First-principles data

We ran r²SCAN+rVV10 on Ac2Te6Tl3U (C2/m) and found that its shortest U–Te bond length is 3.19 Å, its shortest Ac–Te bond length is 3.32 Å and its shortest Tl–Te bond length is 3.45 Å. When BaCu3F12Na4 (Im-3) is calculated with r²SCAN, the shortest Cu–F bond length is 1.90 Å, the shortest Na–F bond length is 2.22 Å and the shortest Ba–F bond length is 2.89 Å. We ran revTPSS on Al6Hf2Zr (P6/mmm) and found that its density of states within about 0.2 eV of the Fermi energy is 0.458 states/eV per atom. We ran HSE06 on α-As2Te3 and found that its magnetic moment per atom is 0.00 Bohr magnetons per atom. When the (010) surface of Zn2P2S6 (C2/m) (ending in ZnS2 over P2S2) is calculated with r²SCAN+rVV10, the outward relaxation of surface S atoms relative to the slab center is 0.06 Å and the outward relaxation of surface Zn atoms relative to the slab center is -0.54 Å. When PdSe (P4_2/mbc) is calculated with r²SCAN, the conduction-band effective mass is 0.29 m_0. We ran PBEsol on AsCaFMgO4 (C2/c) and found that its calculated VBM–CBM gap is 4.06 eV. When Ga6InMg5 (Immm) is calculated with r²SCAN, the reflectance at 450 nm is 82 %, the reflectance at 550 nm is 82 %, the reflectance at 633 nm is 82 % and the reflectance at 650 nm is 82 %. We ran r²SCAN with HSE06 band edges on P vacancy in GaAl4P5 (Imm2) (site 2b at 0 0.5 0.75, in the growth that favours it most) (remark: further charges may be stable) and found that its formation energy at the VBM for charge state -3 is 10.03 eV. We ran an estimate of Ce³⁺'s light (r²SCAN+U ΔSCF and a learned potential's force constants) on La12OCl34 (Pm) and found that its estimated ΔE_Stokes(Ce³⁺) is 0.10 eV and its estimated PL linewidth of each Ce(III) doublet component at T = 300 K is 127 meV. When the (111) PaPt5 surface (F-43m) (Pt termination above Pt and Pa) is calculated with r²SCAN, the WF is 5.21 eV. We ran r²SCAN on Ni6TiZn5 (P2/m) and found that its plasma frequency ωp is 3.67 eV, its Fermi-surface rms average of vF is 4.08 ×10⁵ m/s, its ρ·λ is 16.5 ×10⁻¹⁶ Ω m², its minimum plasma frequency is 2.77 eV, its largest principal plasma frequency is 4.77 eV and its ρ × λ (best axis) is 10.4 ×10⁻¹⁶ Ω m². When AmHfO6SrTi (F-43m) is calculated with r²SCAN+U, the main component Vzz of the EFG tensor at Sr is 0.00 ×10²¹ V/m², the main component Vzz of the EFG tensor at Am is 0.00 ×10²¹ V/m², the main component Vzz of the EFG tensor at Hf is 0.00 ×10²¹ V/m², the main component Vzz of the EFG tensor at Ti is 0.00 ×10²¹ V/m², the main component Vzz of the EFG tensor at O is 0.82 ×10²¹ V/m² and the O quadrupolar asymmetry parameter ηQ is 0.30. We ran r²SCAN on Ni5Rh3 (I-4m2) and found that its compression modulus is 227 GPa. We ran r²SCAN+rVV10 on Rb3LaPu2Se6 (C2/m) and found that its effective density of states in the valence band at 300 K is 2.9e+19 cm⁻³, its spacing between the uppermost valence band and the next one of like spin is 0.03 eV and its splitting between the highest spin-up and highest spin-down valence states is 1.26 eV. We ran r²SCAN+rVV10 with HSE06 band edges on substitutional fluorine on the oxygen site (FO) in O5PdSe2 (C2/c) (8f lattice site located at 0.13, 0.23, 0.13) and found that its (1+/0) defect level above the top of the valence band is 1.64 eV, its (1+/0) defect level below the bottom of the conduction band is 1.21 eV, its (0/1−) defect level above the top of the valence band is 2.04 eV and its (0/1−) defect level below the bottom of the conduction band is 0.81 eV. We ran r²SCAN shifted to the HSE06 gap on ordered Rb1.5K0.5SeO3 (P-3m1) and found that its n∞ is 1.64, its electronic dielectric constant is 2.69, its refractive index at a wavelength of 589 nm is 1.66, its static electronic birefringence is 0.087, its birefringence at 589 nm is 0.093 and its νd is 42. When Cl15FePa6 (I4/mmm) is calculated with r²SCAN+U+rVV10, the atomic volume is 29.5 Å³ per atom. When ordered LaPt2In0.5Ga1.5 (P-4m2) is calculated with r²SCAN, the La 5d projected DOS at the Fermi level (states/eV per La atom) is 0.90, the La 4f projected DOS at the Fermi level (states/eV per La atom) is 0.12, the Pt 5d projected DOS at the Fermi level (states/eV per Pt atom) is 0.40, the In 5s projected DOS at the Fermi level (states/eV per In atom) is 0.043, the In 5p projected DOS at the Fermi level (states/eV per In atom) is 0.70 and the Ga 4s projected DOS at the Fermi level (states/eV per Ga atom) is 0.076. When CrRaS2 (P4/nmm) (+3% isotropic strain within the (001) plane) is calculated with HISS, the magnetic moment per atom is 1.00 Bohr magnetons per atom. We ran r²SCAN on Ce2Ge2LaPd4Si2 (Immm) and found that its calculated VBM–CBM gap is 0.00 eV. We ran r²SCAN on Ag2Bi (Fd-3m) and found that its Ag 4d projected DOS at the Fermi level (states/eV per Ag atom) is 0.031, its Bi 6s projected DOS at the Fermi level (states/eV per Bi atom) is 0.024 and its Bi 6p projected DOS at the Fermi level (states/eV per Bi atom) is 0.53. We ran HSE06 on ordered Ta2Ga0.5Al0.5C (P-6m2) and found that its density of states within about 0.2 eV of the Fermi energy is 0.291 states/eV per atom. When the (110) O8RhSr4Ta surface (Cmmm) (half a plane of Rh termination above Sr, from the bulk band edges) is calculated with HSE06, the surface electron affinity χ is 0.31 eV.